{"compound": "Ru₂Fe₃Na₅O₁₀", "space_group": "C2/m", "method": "r²SCAN", "crystal density [g/cm3]": 5.06, "energy above the lowest-energy combination of other phases [meV per atom]": 44, "cohesive energy [eV per atom]": 4.60, "N(EF) [per eV per atom]": 0.16}
{"compound": "RbAg2F7", "space_group": "C2/c", "system": "no spin", "method": "r²SCAN", "heat of formation [eV per atom]": -1.62}
{"compound": "TiWC₂", "space_group": "P6̄m2", "method": "GGA-PBE", "computed band gap [eV]": 0.00}
{"compound": "GaCuRh₂", "space_group": "Fm3̄m", "method": "r²SCAN", "volume [Å3/atom]": 13.1}
{"compound": "kotulskite (PdTe)", "space_group": "P63/mmc", "method": "GGA-PBEsol", "phonon resistivity ρph perpendicular to c at T = 300 K [uOhm cm]": 25.71, "phonon-limited resistivity along the c axis at 300 K [uOhm cm]": 17.05, "mean free path of electrons at 300 K [nm]": 5.452, "observed": "resistivity 61.7 μΩ cm (NiAs-type hexagonal, single crystal, 300 K, four-probe resistivity)"}
{"compound": "Cd₂OF₂", "space_group": "Cc", "method": "the Bethe-Salpeter equation (on r²SCAN's bands)", "BSE binding energy of the lowest singlet exciton [eV]": 0.385, "first bright exciton energy above S1 [meV]": 23}
{"compound": "CrLuO₄", "space_group": "I4₁/a", "method": "r²SCAN", "crystal density [g/cm3]": 7.17, "energy above the lowest-energy combination of other phases [meV per atom]": 7, "cohesive energy [eV per atom]": 5.98}
{"compound": "NiAs-type SnIr", "space_group": "P6₃/mmc", "system": "-0.8% biaxial strain in the (0001) plane", "method": "GGA-PBE", "volume [Å3/atom]": 19.7, "observed": "unstrained SnIr (P63/mmc): volume 19.05 Å³/atom (diffraction)"}
{"compound": "ZnMn₂As₂", "space_group": "P2/m", "method": "r²SCAN", "crystal density [g/cm3]": 5.30, "energy above the lowest-energy combination of other phases [meV per atom]": 54, "cohesive energy [eV per atom]": 3.04}
{"compound": "HgPbO₂", "space_group": "Pnma", "method": "HSE", "computed Eg^dir [eV]": 2.97}
{"compound": "hcp Cd", "space_group": "P63/mmc", "system": "+3% shear strain between [0001] and [11-20]", "method": "GGA-PBEsol", "softest optical mode frequency at q = 0 (negative if unstable) [1/cm]": 38.24, "e-ph coupling constant": 0.485, "mean free path of electrons at 300 K [nm]": 14.73, "observed": "unstrained Cd (hcp, P63/mmc): electron–phonon coupling constant 0.38"}
{"compound": "LuBr2", "space_group": "Fm-3m", "method": "GGA-PBEsol", "remark": "without LO-TO splitting", "maximum zone-center phonon frequency (no LO-TO splitting) [1/cm]": 161}
{"compound": "Ni₂VScP₂", "space_group": "P2₁/m", "method": "r²SCAN", "volume [Å3/atom]": 12.8}
{"compound": "Sn₂Co₃Si", "space_group": "P6/mmm", "method": "r²SCAN", "volume [Å3/atom]": 15.4}
{"compound": "Bi₂MgBa", "space_group": "I4/mmm", "system": "wavelength: 633, thickness: 10", "method": "r²SCAN", "lowest of the three principal plasma energies [eV]": 0.20, "width of the transparency window above the lowest plasmon [eV]": 0.00, "reflectance at 633 nm [%]": 23, "plasmonic figure of merit −ε′/ε″ at 633 nm": 0.00, "L* colour parameter": 61, "a* value": -2}
{"compound": "delafossite RhAgO₂", "method": "GGA-PBE", "softest optical mode frequency at q = 0 (negative if unstable) [1/cm]": 79.64}
{"compound": "OsCeB₄", "space_group": "Cmmm", "method": "r²SCAN", "net magnetization [μB/atom]": 0.00}
{"compound": "InPaO4", "space_group": "R-3m", "method": "r²SCAN", "heat of formation [eV per atom]": -2.95}
{"compound": "Hg₃BO₃", "space_group": "R3̄", "method": "an independent-particle absorption spectrum (r²SCAN, shifted to HSE06's gap)", "birefringence Δn at 589 nm": 0.408, "refractive index at a wavelength of 589 nm": 2.64, "computed absorption onset relative to the band gap [eV]": 0.71}
{"compound": "pyrite-type CdSe₂", "method": "r²SCAN+rVV10", "volume [Å3/atom]": 24.4}
{"compound": "Ta₂Cs₃Te₆", "space_group": "Cm", "method": "r²SCAN", "crystal density [g/cm3]": 5.26, "cohesive energy [eV per atom]": 3.70, "N(EF) [per eV per atom]": 0.121}
{"compound": "ordered Hf₀.₅Ti₀.₅F₄", "space_group": "Amm2", "method": "rev-vdW-DF2", "crystal density [g/cm3]": 4.93}
{"compound": "La₂O₂Te", "space_group": "I4/mmm", "method": "GGA-PBE", "computed lowest direct band-gap energy E_dir [eV]": 2.174}
{"compound": "YGa₂InN₄", "space_group": "P3m1", "method": "PW91", "computed lowest direct band-gap energy E_dir [eV]": 0.827}